{"formula": "Zr8Co3Cu", "sg": "C222", "case": "-0.5% biaxial strain in the (010) plane", "xc": "MACE-MPA-0 (machine-learned potential)", "volume per atom [Å³ per atom]": 18.6}
{"formula": "hexagonal Ti₃Sn", "xc": "SevenNet-0 (machine-learned potential)", "volume per atom [Å³ per atom]": 18.0}
{"formula": "Cs₃Dy₃PaS₈", "sg": "R-3m", "xc": "r2SCAN+rVV10", "volume per atom [Å³ per atom]": 30.5}
{"formula": "CrTaSe4", "sg": "P2/m", "xc": "r2SCAN+rVV10", "volume per atom [Å³ per atom]": 22.6}
{"formula": "C5H9Br4Hg2NO2", "sg": "P1", "xc": "rVV10", "remark": "doubtful: the cell isn't fully relaxed", "volume per atom [Å³ per atom]": 14.6}
{"formula": "Li₂AgOsCl₈", "sg": "P-1", "xc": "r2SCAN+rVV10", "volume per atom [Å³ per atom]": 22.4}
{"formula": "WRu2Pt", "sg": "Amm2", "case": "-1% biaxial strain in the (001) plane", "xc": "PET-OMat-S (machine-learned potential)", "volume per atom [Å³ per atom]": 14.6}
{"formula": "BiPdTeO₆", "sg": "P-31c", "xc": "DFT-r2SCAN", "volume per atom [Å³ per atom]": 13.4}
{"formula": "NbCd₃", "sg": "Pm-3m", "xc": "AM05", "volume per atom [Å³ per atom]": 19.1, "measured": "volume 18.72 Å³/atom (diffraction)"}
{"formula": "Lu₆As₃Sb₂Bi", "sg": "C2/m", "xc": "SevenNet-0 (machine-learned potential)", "volume per atom [Å³ per atom]": 25.7}
{"formula": "Cd₃Hg₂ZnS₆", "sg": "P3m1", "xc": "DFT-PBEsol", "volume per atom [Å³ per atom]": 24.0}
{"formula": "LiNb₂OTe₄Cl₁₀", "sg": "P1", "xc": "r2SCAN+rVV10", "volume per atom [Å³ per atom]": 26.4}
{"formula": "BaSrMg₂Si₂", "sg": "P4mm", "case": "-3.6% uniaxial strain along [100]", "xc": "DFT-r2SCAN", "volume per atom [Å³ per atom]": 26.6}
{"formula": "Bi3Te2Se2", "sg": "C2/m", "xc": "r2SCAN+rVV10", "volume per atom [Å³ per atom]": 34.3}
{"formula": "Ni2Ge", "sg": "P63/mmc", "case": "+2% biaxial strain in the (0001) plane", "xc": "DFT-PBEsol", "volume per atom [Å³ per atom]": 11.7}
{"formula": "Mg₆SSe₅", "sg": "C2/m", "xc": "DFT-PBEsol", "volume per atom [Å³ per atom]": 19.7}